Simulation summary

Sc2Hf7N10 (space group P-1) by the RPA on formation and cohesion (on r2SCAN's orbitals) => formation energy E_f at the RPA level -1.85 eV per atom, RPA cohesive energy 7.11 eV per atom
Be3Se4Zn (space group P-43m) by the RPA on formation and cohesion (on r2SCAN's orbitals) => formation energy E_f at the RPA level -0.97 eV per atom, RPA cohesive energy 3.50 eV per atom
lakargiite (calcium zirconate) by the RPA on formation and cohesion (on r2SCAN's orbitals) (remark: from hcp Zr) => formation energy E_f at the RPA level -3.57 eV per atom [experiment: formation enthalpy = -1776 kJ/mol, or -3.682 eV/atom (powder, 298.15 K, hydrofluoric acid solution calorimetry)]
Ga2LaMg6 (space group P4/mmm) by the RPA on formation and cohesion (on r2SCAN's orbitals) => formation energy E_f at the RPA level -0.26 eV per atom